Calculations on HfTi3C3 (Cmcm) with GGA-PBEsol yield a lowest optical phonon at the zone centre (negative if imaginary) of 132.8 cm⁻¹.
Calculations on In3Pd2RhY3 (P-62m) with r²SCAN yield a field gradient Vzz (Rh) of 4.87 ×10²¹ V/m², a field gradient's asymmetry (Rh) of 0.00, a field gradient Vzz (Pd) of 13.2 ×10²¹ V/m², a field gradient's asymmetry (Pd) of 0.00, a quadrupole coupling size (Pd) of 210 MHz and a highest NQR line (Pd) of 63.1 MHz.
In experiments on CsSi (P-43n), the volume is 38.53 Å³/atom (293 K, diffraction). Calculations on cesium monosilicide (CsSi) (P-43n) with r²SCAN yield a volume of 39.5 Å³ per atom.
With r2SCAN+rVV10 on a learned potential's paths, we obtain for K(i) diffusion in dipotassium tetrachloroplatinate (K2PtCl4) (P4/mmm) (ion charge: 1, path: the easiest) a migration barrier of 0.51 eV.
Calculations on CuKCs4Sb2 (R-3m) with r2SCAN+rVV10 yield a hole mass (in the ab plane) of 1.3 m_e and a hole mass (along c) of 1.3 m_e.
Calculations on Be3GePN5 (C2) with HSE yield a bulk modulus in HSE06 of 231 GPa, a shear modulus in HSE06 of 180 GPa and a Young's modulus in HSE06 of 429 GPa.
With r2SCAN+U, we obtain for Mo2Ca3O7 (Cc) an electron mass (along c) of 5.7 m_e, an electron mass (along b) of 6.3 m_e and an electron mass (along a) of 32 m_e.
With optPBE-vdW, we obtain for lead disulfide (PbS2) (Fd-3m) a lowest optical phonon at the zone centre (negative if imaginary) of 26.74 cm⁻¹.
With r2SCAN+rVV10, we obtain for LuSbI6 (C2) a field gradient Vzz (Lu) of -0.39 ×10²¹ V/m², a field gradient's asymmetry (Lu) of 0.43, a quadrupole coupling size (Lu) of 32.6 MHz, a highest NQR line (Lu) of 6.86 MHz, a field gradient Vzz (Sb) of -1.28 ×10²¹ V/m² and a field gradient's asymmetry (Sb) of 0.20.
With r2SCAN with HSE06 band edges, we obtain for the N(i) defect in Zn4P6ON12 (I-43m) (in equilibrium with the phases into which the crystal would decompose) a formation energy with Fermi level in mid gap of 3.83 eV.
Calculations on Bi2LaCs3S6 (C2/m) with r2SCAN+rVV10 yield a band centre from the valence band top (filled shells, Bi 6s) of -9.47 eV, an electrons per atom (filled shells, Bi 6p) of 2.1, an electrons per atom (filled shells, S 3p) of 4.9 and a band centre from the valence band top (filled shells, S 3p) of -1.48 eV.
As measured, TiS2 (P-3m1) has a volume of 18.96 Å³/atom (diffraction). Calculations on 1T-titanium disulphide (P-3m1) with HSE06+D3(BJ) yield a volume of 17.9 Å³ per atom.
With r2SCAN+U, we obtain for VCr2O5 (I41/amd) (at 300 K) a cubic forces at classical thermal displacements percent of harmonic of 14, a four phonon percent of heat carrying phonons scattering of 6 and a tunnelling percent of conductivity of 4.
With HSE, we obtain for the Bi(i) defect in AgBi3O10P2 (P1) a transition level above valence band (+3/+1) of 2.21 eV and a transition level below conduction band (+3/+1) of 1.51 eV.
With HSE, we obtain for the Ti(In)-C(O) associate in bixbyite diindium trioxide (remark: the host may rearrange around C_O–Ti_In(+5); C_O–Ti_In(+5) may not be converged) a metastable transition level above valence band (+6/+5) of 0.62 eV, a metastable transition level below conduction band (+6/+5) of 1.98 eV, a metastable transition level above valence band (+5/+4) of 2.11 eV and a metastable transition level below conduction band (+5/+4) of 0.49 eV.
Calculations on the (100) surface of Ba6ZrO8 (Fm-3m) (ending in Ba2ZrO4 over O, from the bulk band edges) with HSE yield a surface electron affinity of 0.64 eV.
Calculations on KClO4 (Pnma) with r2SCAN+SOC yield a valence spin splitting of 0.00 meV, a valence spin splitting coefficient α of 0.00 eV Å, a conduction spin splitting of 0.00 meV and a conduction spin splitting coefficient α of 0.00 eV Å.
With r²SCAN, we obtain for AlMg14Sb (Amm2) a states at the Fermi level per eV per atom of its element (Al 3p) of 0.40, a states at the Fermi level per eV per atom of its element (Sb 5s) of 0.043 and a states at the Fermi level per eV per atom of its element (Sb 5p) of 0.20.
With r2SCAN+rVV10 shifted to the HSE06 gap, we obtain for β-tellurium(IV) oxide an onset of direct absorption at 1 per μm of 4.37 eV, a calculated onset above band gap of 0.57 eV, an onset of direct absorption at 10 per μm of 4.80 eV, a direct absorption at 589 nm of 0.00 per μm and an efficiency of an ideal solar cell 0.5 μm thick by direct absorption of 0.0 %.
Calculations on Rh2LaAs2 (P4/nmm) with r²SCAN yield a volume of 18.6 Å³ per atom.
Measurements on MnLaSi2 (Cmcm) find an ordered moment of 2.07 μB (for Mn, 2 K, neutron powder diffraction) and a saturation moment per atom of 0.45 μB (powder, 4.2 K, magnetisation extrapolated to infinite field). Calculations on MnLaSi2 (Cmcm) with r²SCAN yield a largest atomic moment of 3.50 μB, a magnetisation of 0.00 T, a size of the spin polarisation at Fermi level of 0.00 % and a lead of parallel spins over the best other order of -81 meV per magnetic atom.
With r2SCAN+rVV10, we obtain for glassy As20In18Se62 (remark: a learned potential made the glass; this method failed its lab check; its conductivities tend to be low) a Allen-Feldman thermal conductivity (100 K) of 0.155 W/(m K), a Allen-Feldman thermal conductivity (150 K) of 0.166 W/(m K), a Allen-Feldman thermal conductivity (200 K) of 0.170 W/(m K), a Allen-Feldman thermal conductivity (250 K) of 0.173 W/(m K), a Allen-Feldman thermal conductivity (400 K) of 0.175 W/(m K) and a Allen-Feldman thermal conductivity (500 K) of 0.176 W/(m K).
With HISS, we obtain for InB3P4 (Cm) a volume of 14.4 Å³ per atom.
With r2SCAN+rVV10, we obtain for AlCd2Mg4LiTe8 (I-4m2) a volume of 32.6 Å³ per atom.